First-principles data

SrBi4S7 [Cm]
functional: r2SCAN+rVV10
me* along b: 0.18 m₀
electron effective mass at 7° from the a axis: 0.33 m₀
electron effective mass at 7° from c*: 4.0 m₀

Mg2Zr4CN [P-3m1]
functional: HSE06
remark: doubtful: it includes the strain energy of another functional's geometry
ΔEf: -0.78 eV atom⁻¹

InAsO4 [I41/amd]
functional: r2SCAN
B/G: 2.50
P-wave velocity VP: 6.33 km s⁻¹
speed of sound (transverse waves): 3.23 km s⁻¹
Debye sound velocity vD: 3.62 km s⁻¹
Debye temperature: 470 K
minimum phonon thermal conductivity: 1.4 W m-1 K-1

CaFe2O4-type strontium yttrium oxide, point defect F_O, Wyckoff site 4c, atomic coordinates 0.49, 0.25, 0.28
functional: r2SCAN with HSE06 band edges
remark: further charges may be stable
N_unpaired (q = +1): 0.00
N_unpaired (q = 0): 1

WRuRhPt [Pmmm]
functional: r2SCAN
orbital-resolved DOS at EF for W 5d (eV⁻¹ per W atom): 0.83
orbital-resolved DOS at EF for Ru 4d (eV⁻¹ per Ru atom): 0.83
orbital-resolved DOS at EF for Rh 4d (eV⁻¹ per Rh atom): 0.78
orbital-resolved DOS at EF for Pt 5d (eV⁻¹ per Pt atom): 0.50

V₂S₃Se [Pm]
functional: rVV10
volume: 18.5 Å3/atom

Sr-Cu-Ga compound SrCu₂Ga₅ [Immm]
functional: r2SCAN
C11: 121 GPa
C12: 52.5 GPa
C13: 31.4 GPa
C22: 157 GPa
C23: 42.0 GPa
C33: 132 GPa

TiZn₂–Si (100) interface
functional: r2SCAN with HSE06 band edges
remark: this method failed its lab check
n-type Schottky barrier: 0.33 eV
p-type Schottky barrier: 0.78 eV

chromium arsenide Cr₂As [Fm-3m]
functional: r2SCAN
remark: not the ground state
magnetization M: 2.29 μB per atom

Sc-Ir-Cu compound Sc₃IrCu [Cmcm]
functional: r2SCAN
plasma energy: 3.50 eV
vF,rms: 3.69 ×10⁵ m/s
product of resistivity and mean free path: 15.5 ×10⁻¹⁶ Ω m²
plasma frequency along the direction where it is lowest: 3.03 eV
highest plasma frequency ωp in any direction: 3.89 eV
electrical resistivity times electron mean free path (ρ·λ) for transport along the best axis: 13.1 ×10⁻¹⁶ Ω m²

potassium bismuth scandium telluride K₃Bi₂ScTe₆ [C2/m]
functional: r2SCAN+rVV10
average atomic basin volume of potassium from Bader analysis: 22.6 Å^3
average atomic basin volume of bismuth from Bader analysis: 26.4 Å^3
average atomic basin volume of scandium from Bader analysis: 12.2 Å^3
average atomic basin volume of tellurium from Bader analysis: 47.8 Å^3

Cr2TiTe4 [C2/m]
functional: PBEsol
minority-spin electron-phonon coupling constant λ: 0.68
electron–phonon transport coupling constant λtr for minority-spin carriers: 0.65

lanthanum scandium oxide La₄Sc₂O₉ [Cm]
functional: rev-vdW-DF2
remark: doubtful: it includes the strain energy of another functional's geometry
E_mix (ref. Sc₂O₃ and La₂O₃, both C2/m): 72.69 meV per atom

Mg₂GaSbO₆ [R3]
functional: an optimally tuned hybrid (PBE-based)
tuned fraction of short-range exact exchange: 28.1 %
Wannier spread Ω of the orbital used for tuning: 0.89 Å²

In₃BSbPAs₂ [Cm]
functional: r2SCAN
near-Fermi-level density of states (DOS, window half-width ≈ 0.2 eV): 0.056 states/eV per atom

Ca2ScVO6 [P21/c]
functional: r2SCAN
hole band mass in a direction inclined at 12° to [100]: 3.9 m₀
mh at 12° to the (001) plane normal: 4.9 m₀
hole effective mass along the b axis: 5.9 m₀

Hg₂Zn₃SeTe₄ [R3m]
functional: PBEsol
bulk modulus B: 48 GPa

TiW (100) [bcc (100)] on a TiS₃ (10-1) substrate
functional: r2SCAN+rVV10
minimum atom–atom distance between film and substrate: 2.34 Å
interfacial dipole energy: -0.86 eV

calcium zinc germanide Ca₆Zn₅Ge [Cmmm]
functional: r2SCAN
minimum calcium–zinc bond distance d_min: 3.10 Å
minimum calcium–germanium bond distance d_min: 3.13 Å

Cs₃KAu₂AsP [Pm], +1% biaxial strain parallel to (001)
functional: PBEsol
strain-induced change in total energy: 0.334 meV per atom
avg. in-plane stress (+ = tension): 0.159 GPa

thallium terbium bismuth selenide Tl₃Tb₂BiSe₆ [C2/m]
functional: r2SCAN+rVV10 shifted to the HSE06 gap
remark: 4f levels left out
calculated absorption edge offset above Eg: 1.02 eV
absorption threshold for vertical transitions at α = 10 μm⁻¹: 2.56 eV
direct absorption coefficient at 589 nm: 0.60 per μm
ideal solar cell efficiency η (thickness L = 0.5 μm, direct absorption): 8.9 %

HfCl2 [Fmm2]
functional: optB88-vdW
volume: 21.0 Å3/atom

Sr3Al2O6 [I4/mmm], gap: HSE06, wavelength: 589, thickness: 500
functional: r2SCAN with independent particles and HSE06's gap, at long wavelengths
long-wavelength refractive index (IPA): 1.80
Δn(ω→0) in the IPA: 0.024
experiment: Sr3Al2O6 (Pa-3): refractive index = 1.728 (powder, at 589 nm, grain immersion)

amorphous C61H39 at 1.654 g/cm³
functional: r2SCAN+rVV10
remark: a learned potential made the glass
κ_min (Cahill-Pohl, 300 K): 1.7 W m-1 K-1
Cahill–Pohl κ_min in the high-temperature limit: 2.4 W m-1 K-1
longitudinal sound speed cL: 8.16 km s⁻¹
shear sound velocity: 4.48 km s⁻¹

MoAgSbS [P6₃mc]
functional: r2SCAN+rVV10
magnetization M: 0.00 μB per atom

HfGeTe4 [Cmc21], holes
functional: HSE06 + SOC
S (900 K, doping 1e+18 cm⁻³): 162 uV/K
S (900 K, doping 1e+19 cm⁻³): 341 uV/K
S (900 K, doping 1e+20 cm⁻³): 189 uV/K
S (900 K, doping 1e+21 cm⁻³): 78 uV/K

nickel rhodium silicide Ni₂RhSi₄ [R-3m]
functional: r2SCAN
bulk modulus B: 178 GPa

Ba-Pt-In compound BaPtIn [P2₁3]
functional: r2SCAN
intensity reflection coefficient at 450 nm: 38 %
intensity reflection coefficient at 550 nm: 46 %
intensity reflection coefficient at 633 nm: 39 %
intensity reflection coefficient at 650 nm: 38 %

yttrium indium gallium sulfide YIn₂GaS₆ [C2/c]
functional: r2SCAN+rVV10 shifted to the HSE06 gap
refractive index n (λ → ∞): 2.40
high-frequency relative permittivity: 5.75
index of refraction n for 589 nm light: 2.54
birefringence Δn at long wavelengths: 0.075
optical birefringence at 589 nm: 0.099
reciprocal dispersive power: 12

CuAl₃P₂S₂ [P-4m2]
functional: r2SCAN
min. optical phonon freq. at Γ (imag. as negative): 81.15 1/cm
isotropic average of the lattice thermal conductivity tensor at 300 K: 11.90 W m-1 K-1
phonon thermal conductivity κph in the plane normal to c at 300 K: 14.55 W m-1 K-1
lattice thermal conductivity parallel to c (300 K): 6.608 W m-1 K-1
average lattice thermal conductivity of the isotopically pure crystal at 300 K: 11.95 W m-1 K-1

Sc-Co-Pd-Al compound ScCoPdAl [F-43m]
functional: r2SCAN
reflection dip wavelength λ_dip: 610 nm
reflectivity at the bottom of the spectral dip: 48 %

Ba₂HfSe₃S [Immm]
functional: HSE06
calculated electronic band gap: 1.33 eV